Calculated properties

Calculations on CuMoTiHf [P4mm] with r²SCAN yield an E_above_hull of 35 meV per atom, an atomisation energy per atom of 5.26 eV/atom, a density of states at the Fermi level of 0.86 per eV per atom, a Sommerfeld parameter γ from the bare DOS at EF of 8.12 mJ/(mol K²), a crystallographic density Dx of 9.82 g cm⁻³ and a DFT+SOC formation energy of -0.117 eV/atom.
With r²SCAN, we obtain for CoHf [Cmcm] an E_above_hull of 78 meV per atom, an atomisation energy per atom of 5.88 eV/atom, a density of states at the Fermi level of 0.33 per eV per atom, a Sommerfeld parameter γ from the bare DOS at EF of 1.56 mJ/(mol K²), a crystallographic density Dx of 12.46 g cm⁻³ and a DFT+SOC formation energy of -0.345 eV/atom. In the lab, CoHf (Pm-3m) shows a formation enthalpy of -95 kJ/mol (experimental value quoted from Guo and Kleppa).
Calculations on AlGaLa4 [C2/m] with r²SCAN yield an E_above_hull of 59 meV per atom, an atomisation energy per atom of 4.05 eV/atom, a density of states at the Fermi level of 0.74 per eV per atom, a Sommerfeld parameter γ from the bare DOS at EF of 10.44 mJ/(mol K²) and a crystallographic density Dx of 6.09 g cm⁻³.
With r²SCAN, we obtain for Sn2PtSc2 [C2/m] an E_above_hull of 88 meV per atom, an atomisation energy per atom of 4.91 eV/atom, a density of states at the Fermi level of 0.67 per eV per atom, a Sommerfeld parameter γ from the bare DOS at EF of 7.90 mJ/(mol K²), a crystallographic density Dx of 8.02 g cm⁻³ and a DFT+SOC formation energy of -0.849 eV/atom.
With r²SCAN, we obtain for In2Y2Ca [P4/mbm] an E_above_hull of 40 meV per atom, an atomisation energy per atom of 3.55 eV/atom, a density of states at the Fermi level of 0.55 per eV per atom, a Sommerfeld parameter γ from the bare DOS at EF of 6.45 mJ/(mol K²) and a crystallographic density Dx of 5.05 g cm⁻³.
Calculations on Rh3In2O8 [C2/m] with r²SCAN yield an E_above_hull of 50 meV per atom, an atomisation energy per atom of 4.60 eV/atom, a density of states at the Fermi level of 0.35 per eV per atom, a Sommerfeld parameter γ from the bare DOS at EF of 10.5 mJ/(mol K²) and a crystallographic density Dx of 7.16 g cm⁻³.
Calculations on SrSbAs [Cm] with r2SCAN+rVV10 yield an E_above_hull of 34 meV per atom, an atomisation energy per atom of 3.45 eV/atom, a density of states at the Fermi level of 0.16 per eV per atom, a Sommerfeld parameter γ from the bare DOS at EF of 1.11 mJ/(mol K²), a crystallographic density Dx of 5.48 g cm⁻³ and a DFT+SOC formation energy of -0.852 eV/atom.
Calculations on PtSr2Si3 [Fmmm] with r²SCAN yield an E_above_hull of 0.0 meV per atom, an atomisation energy per atom of 4.70 eV/atom, a density of states at the Fermi level of 0.35 per eV per atom, a Sommerfeld parameter γ from the bare DOS at EF of 5.04 mJ/(mol K²), a crystallographic density Dx of 5.45 g cm⁻³ and a DFT+SOC formation energy of -0.810 eV/atom.